[r2SCAN] Ti6TaIn5 in Cmmm: number of 3d electrons per titanium atom in filled states = 2.9, occupied Ti 3d band center relative to the Fermi level = -1.38 eV, number of 5d electrons per tantalum atom in filled states = 4.1, occupied Ta 5d band center relative to the Fermi level = -1.53 eV, number of 5s electrons per indium atom in filled states = 1.1, occupied In 5s band center relative to the Fermi level = -6.29 eV
[r2SCAN] CsUVO6(100) surface in P2_1/c, Cs termination above O, from the bulk band edges: conduction band minimum below the vacuum level = 2.34 eV
[self-consistent phonons (a learned potential corrected by r2SCAN, on DFT's structure as the potential relaxed it when warm)] AgCd2GaS4 in Pmn2_1: vibrational free energy at 300 K from SCPH with an r2SCAN-corrected potential = -25.9 meV per atom, equilibrium volume at 300 K (SCPH, r2SCAN-corrected MLIP) = 23.64 Å³ per atom, SCPH anharmonicity parameter σ at T = 300 K with an interatomic potential corrected to the r2SCAN level = 0.271 [observed: volume = 23.30 Å³/atom (293 K, diffraction)]
[r2SCAN] NiCuGa in Amm2: formation energy from the elements = -0.14 eV atom⁻¹
[r2SCAN+U] RaNiAtO6 in C2: main component V_zz of the EFG tensor at At = 8.03 ×10²¹ V/m², EFG asymmetry (At) = 0.66
[SCAN] RbCdSbBr3Cl3 in P1, +1.6% uniaxial strain along [100]: computed smallest valence-to-conduction band gap at the same k-point = 3.393 eV
[GW (G₀W₀@r2SCAN)] K4NiPdTe4 in C2/m: computed bandgap = 1.12 eV
[r2SCAN+U+rVV10 and HSE06] InVSbF6 in P3: elastic constant C11 = 69.6 GPa, elastic constant C12 = 45.3 GPa, elastic constant C13 = 13.9 GPa, elastic constant C33 = 10.9 GPa, elastic constant C44 = 15.1 GPa, elastic constant C14 = -3.8 GPa
[HSE06] AgGaP2O7 in P2_1/c: computed bandgap = 4.94 eV
[HISS] CaAuAs in P63mc, (11-20) surface, 11.0 Å film: computed smallest valence-to-conduction band gap at the same k-point = 1.287 eV
[r2SCAN with hybrid band edges] interface between a-Ti0.6Nb0.4O2.2 and 4H-SiC (remark: a learned potential made the glass; this method failed a lab check: barrier for electrons): CBO (Ti0.6Nb0.4O2.2 relative to 4H-SiC) = -0.328 eV
[r2SCAN+rVV10 shifted to the HSE06 gap] K2AgCaCl5 in Cmc2_1: direct absorption onset at α = 1 μm⁻¹ = 4.75 eV, computed onset energy in excess of the band gap E_g = 0.13 eV, direct absorption onset at α = 10 μm⁻¹ = 6.64 eV, α_dir(589 nm) = 0.00 per μm, ideal solar cell efficiency for a 0.5 μm thick absorber with direct absorption only = 0.0 %
[r2SCAN] LiCaP3O9 in P-1: highest LO frequency of the IR-active modes = 1331 cm⁻¹
[r2SCAN] KSrNb2O6F in Immm: highest LO frequency of the IR-active modes = 948 cm⁻¹
[r2SCAN] MnPdS4 in Imma: mean Bader basin volume V_Bader of Mn = 9.0 Å3, mean Bader basin volume V_Bader of Pd = 13.9 Å3, mean Bader basin volume V_Bader of S = 23.4 Å3
[r2SCAN] ReGa2Ge in P4_2/mnm: K_0 = 134 GPa
[r2SCAN] Cu2ZnSiSe2S2(10-1) surface in Pc: specific surface energy = 0.48 J/m^2
[r2SCAN] CrSbSe in P2_13: effective mass of electrons = 1.70 m_0
[SevenNet-0 (machine-learned potential)] Cs2PuO2Cl4 in C2/m: formation energy from the elements = -2.18 eV atom⁻¹
[r2SCAN+rVV10] Cmcm ZrSi(010) on R-3m CuRhO2(01-12) (remark: this method failed a lab check: work of separation): interfacial work of separation = 2.64 J/m^2
[PET-OMat-S (machine-learned potential)] Ti6O in P-31m, +2.4% uniaxial strain along [0001]: lowest optical phonon frequency at Γ (imaginary shown as negative) = 145.2 cm⁻¹
[r2SCAN] crystalline W3AlC4/a-HfO2, with 7 O/nm² at the interface (remark: a learned potential made the glass; this method failed its lab check): EWF = 4.279 eV
[r2SCAN] SrLa14Y in P4/mmm: N(E_F) = 1.16 per eV per atom
[PBEsol] BaAsH in P2_1/m: effective mass of electrons = 0.40 m_0
[HSE06] Ca2LaTaO6 in R-3: computed bandgap = 5.33 eV
[r2SCAN] AgPb2PuO6 in R3: electron DOS effective mass = 24 m_0, effective density of states in the conduction band at 300 K = 2.9e+21 per cm³, gap to the next-higher conduction band in the same spin channel = 0.01 eV, valence-band hole effective mass = 5.7 m_0, effective hole mass for density of states calculations = 10 m_0, valence-band effective DOS at 300 K = 8.1e+20 per cm³
[r2SCAN] delafossite PrCuO2: average electronic dielectric constant = 4.60, mean static relative permittivity ε_s = 11.8, mean polar optical phonon energy = 45 meV, mean energy of the phonon modes ⟨E_ph⟩ = 35 meV
[r2SCAN+U] Rb2CeCrO4 in P-3m1: net magnetization = 0.50 μ_B/atom
[r2SCAN] Ti2As in I4/mmm: shear elastic modulus = 66.2 GPa, Young's modulus = 172 GPa, Poisson's ratio = 0.30, crystal density = 5.94 g/cm^3, bulk modulus (K) = 143 GPa, Ranganathan–Ostoja-Starzewski anisotropy index = 0.63
[PBEsol] Sc2Cu2GeSn in P3m1: elastic tensor component C33 = 162.4 GPa, elastic tensor component C44 = 75.86 GPa, ab-plane unscreened plasma frequency = 2.404 eV, direction-averaged ρλ = 49.85 10⁻¹⁶ Ω m², (ρλ)_ab = 40.64 10⁻¹⁶ Ω m², Poisson's ratio (Voigt–Reuss–Hill average) = 0.235
[r2SCAN+U] LiAc2WO6 in P2_1/c: effective mass of electrons = 4.50 m_0
[MACE-MPA-0 (machine-learned potential)] VHfCN in P4/nmm (remark: without LO-TO splitting): highest-frequency Γ mode without LO–TO splitting = 666 cm⁻¹